Computed values

compound	symmetry	case	experimental value	functional	remark	result
Na5(O2)3	I-4m2, no. 119	-	-	r²SCAN	-	net magnetic moment 0.09 μB per atom
Li2Ni3RhO6	C2/m, no. 12	-	-	r2SCAN+U	-	formation energy -1.43 eV per atom
LuMoO4(OH)	P-1	-	-	r²SCAN	-	formation energy -2.56 eV per atom
Co6IrPd	P-6m2	-	-	r²SCAN	-	density 11.46 g/cm³; energy above competing phases 21 meV/atom; cohesive energy 4.93 eV/atom; states at Fermi level 0.84 per eV per atom
Cl–Si–O–Si–Cl dimers	-	-	-	PBE	-	strain and crowding energy 0.43 eV per dimer; ionisation energy 5.64 eV
hexagonal MoP	-	-1% uniaxial strain along [11-20]	-	PBEsol	-	mean transverse strain 0.252 %
TiMoC	P3m1	-	-	revPBE	-	computed band gap 0.00 eV
Pb4S2TeSe	Pm, no. 6	-	-	r²SCAN	-	hole mass (harmonic mean over directions) 0.230 m_e
LiGdSn2	Cmcm, no. 63	-	-	PBE	-	net magnetic moment 0.00 μB per atom
bct Sn	I4/mmm, no. 139	started as Immm	Sn (I41/amd): transverse speed of sound = 1.7 km/s, Debye temperature = 200 K (compiled low-temperature limit); Sn (phase not stated): longitudinal speed of sound = 3.32 km/s (plate (bulk) velocity)	PBEsol	-	longitudinal speed of sound in a polycrystal 3.129 km/s; transverse speed of sound in a polycrystal 1.361 km/s; elastic Debye temperature 153.9 K
HfNbSi	P3m1, no. 156	on the lattice of HfMoSi	-	PBEsol	-	density of states within about 0.2 eV of the Fermi level 0.582 states/eV per atom; mean Fermi velocity 4.738 10⁵ m/s; Drude plasma energy (mean over directions) 4.731 eV; Drude plasma energy (in the basal plane) 5.056 eV; Drude plasma energy (along c) 4.003 eV; resistivity times mean free path, ρλ (mean over directions) 11.69 10⁻¹⁶ Ω m²
RbKCu2H4	C2, no. 5	temperature: 600, bands: hse06, doping: 21	-	Boltzmann transport at a constant relaxation time (r2SCAN's bands fitted to HSE06's, with spin-orbit coupling)	-	Seebeck coefficient with 10²¹ electrons per cm³ at 600 K from the bands alone -43 μV/K; conductivity mass with 10²¹ electrons per cm³ at 600 K 0.54 mₑ; complexity factor with 10²¹ electrons per cm³ at 600 K 1.6; peak power factor with electrons at 600 K for 10 fs 16.9 μW/(cm K²); peak power factor with electrons at 600 K for 10 fs along the best axis 26.6 μW/(cm K²); ratio of the best axis's peak power factor with electrons at 600 K to the worst axis's at that doping 2.7
CuTaMoS4	Pmma, no. 51	-	-	PBE	-	formation energy -0.79 eV per atom
Li2HPO4	Pmn2_1, no. 31	-	-	PBEsol	-	least principal strain coefficient in a field along the polar axis -10.0 pC/N; largest coupling of a shear thickness vibration 18.4 %; largest transverse coefficient e31,f of a clamped film 0.66 C/m²; largest harvesting figure e31,f²/ε 7.2 GPa
FeRe2O8	Pmn21	-	-	r2SCAN+U	-	density 4.70 g/cm³; energy above competing phases 6 meV/atom
MgVO2	C2/m	-	-	PBE+D3	-	largest atomic moment 1.84 μB; magnetisation 0.00 T; lead of parallel spins over the best other order -257 meV per magnetic atom
Dy5Tl3	I4/mcm	no spin	-	r²SCAN	4f levels left out	computed band gap 0.00 eV
Fe2SbO6	C2	-	-	r2SCAN+U	-	formation energy -1.46 eV per atom
zinc-blende InP	-	-1.5% uniaxial strain along [001]	unstrained InP (cubic (-43m), F-43m): band gap = 1.35 eV	PBEsol	-	computed smallest direct gap 0.524 eV
HfZr2CN2	P3m1, no. 156	-	-	PET-OMAD-S (machine-learned potential)	-	lowest optical phonon at the zone centre (negative if imaginary) 123.1 cm⁻¹
WMoRhAl5	P4/mmm	-	-	PBEsol	-	resistivity at 300 K 63.0 μΩ cm
Li2Pb	Cmcm, no. 63	-	-	PBE	-	net magnetic moment 0.00 μB per atom
Tl3In2F7	P312	-	-	optB86b-vdW	-	formation energy -2.01 eV per atom
PbCuO2	Pmma, no. 51	-	-	r²SCAN	-	density 8.21 g/cm³; cohesive energy 3.97 eV/atom